Crystal & Symmetry & System & Theory & Result & experiment \\
\hline
YNiAl & P-62m & - & DFT-r2SCAN & a-axis lattice constant 6.926 Å; length of lattice vector c 3.905 Å & a = 7.039 Å (single crystal, single-crystal X-ray diffraction) \\
tetragonal Al5Co2Ta & I4/mmm & - & DFT-r2SCAN & a-axis lattice constant 3.891 Å; length of lattice vector c 14.22 Å; crystal density 6.687 g/cm^3; average nearest-neighbour interatomic distance 2.474 Å; shortest center-to-vertex distance in the Ta coordination polyhedron 2.752 Å; d_max from Ta to its first coordination shell 2.860 Å & - \\
tetragonal Nb3Ta2Ti & P4/mmm & uniaxial [110] strain of +1.5% & DFT-r2SCAN & a-axis lattice constant 3.313 Å; length of lattice vector c 9.794 Å; crystal density 10.64 g/cm^3; average nearest-neighbour interatomic distance 2.823 Å; shortest center-to-vertex distance in the Nb coordination polyhedron 2.814 Å; d_max from Nb to its first coordination shell 2.892 Å & - \\
monoclinic NbTiSi4 & C2/m & - & DFT-r2SCAN & a-axis lattice constant 13.82 Å; length of lattice vector b 3.529 Å; length of lattice vector c 7.171 Å; crystal density 4.807 g/cm^3; average nearest-neighbour interatomic distance 2.491 Å; lattice parameter β (conventional cell) 90.07 deg & - \\
GeI3 & R-3 & - & HSE06+D3 & a-axis lattice constant 7.424 Å; length of lattice vector c 23.45 Å; crystal density 4.037 g/cm^3; average nearest-neighbour interatomic distance 2.500 Å & - \\
rhombohedral Zn5CdS6 & R3 & bromine incorporated on the sulfur sublattice (site 4 of 4), 1 of 12 replaced & DFT-r2SCAN & a-axis lattice constant 6.825 Å; length of lattice vector c 19.05 Å; average distance from the dopant site to its 4 nearest neighbors 2.700 Å; ΔV_atom/V_atom 4.333 % & - \\
SrZrP2O8 & P-1 & Y substituting for Zr, 1 in 4 & DFT-r2SCAN & a-axis lattice constant 5.190 Å; length of lattice vector b 7.759 Å; length of lattice vector c 7.999 Å; average distance from the dopant site to its 7 nearest neighbors 2.289 Å; ΔV_atom/V_atom 2.166 % & - \\
type-II clathrate Na3Si17 & - & - & vdW-DF2 & a-axis lattice constant 15.037 Å & a = 14.712 Å (clathrate-II, 300 K, synchrotron powder XRD) \\
orthorhombic Sr4SeTe3 & Cmmm & - & DFT-HSE06 & a-axis lattice constant 9.331 Å; length of lattice vector b 13.19 Å; length of lattice vector c 4.659 Å; crystal density 4.705 g/cm^3; average nearest-neighbour interatomic distance 3.262 Å; shortest center-to-vertex distance in the Te coordination polyhedron 3.298 Å & - \\
monoclinic HfHg3S2Cl6 & P2_1/c & bromine incorporated on the chlorine sublattice (site 2 of 3), 1 of 24 replaced & DFT-PBEsol & a-axis lattice constant 6.894 Å; length of lattice vector b 7.477 Å; length of lattice vector c 12.93 Å; average distance from the dopant atom to the nearest neighboring atom 2.628 Å; ΔV_atom/V_atom 0.452 % & - \\
orthorhombic Ag2Cs3Cl3Br2 & Fmmm & selenium incorporated on the chlorine sublattice (next to 6 Cs), 1 of 9 replaced & DFT-r2SCAN & a-axis lattice constant 7.378 Å; length of lattice vector b 7.408 Å; length of lattice vector c 27.50 Å; average distance from the dopant site to its 6 nearest neighbors 3.783 Å; ΔV_atom/V_atom 0.911 % & - \\
rhombohedral Ru3VNbSi2 & R3m & (0001) biaxial strain, ε = +2% & DFT-r2SCAN & a-axis lattice constant 4.242 Å; length of lattice vector c 20.11 Å; crystal density 8.001 g/cm^3; average nearest-neighbour interatomic distance 2.518 Å; shortest center-to-vertex distance in the V coordination polyhedron 2.527 Å; d_max from V to its first coordination shell 3.103 Å & - \\